First-principles data

GGA-PBE run on monoclinic CuMnO2 (space group C2/m) finished: local spin moment on Mn = 3.11 Bohr magnetons; vs measured: ordered moment 3.03 μB (for Mn, roughly, at 4 K, by neutron diffraction, on a powder)
revPBE run on tetragonal Mn7SiO12 (space group I41/acd) finished: local spin moment on Mn = 3.92 Bohr magnetons
HSE run on hexagonal CsMnBr3 (cesium manganese bromide) (space group P63/mmc) finished: local spin moment on Mn = 4.55 Bohr magnetons; vs measured: ordered moment 3.3 μB (for Mn, extrapolated to 0 K, by neutron scattering)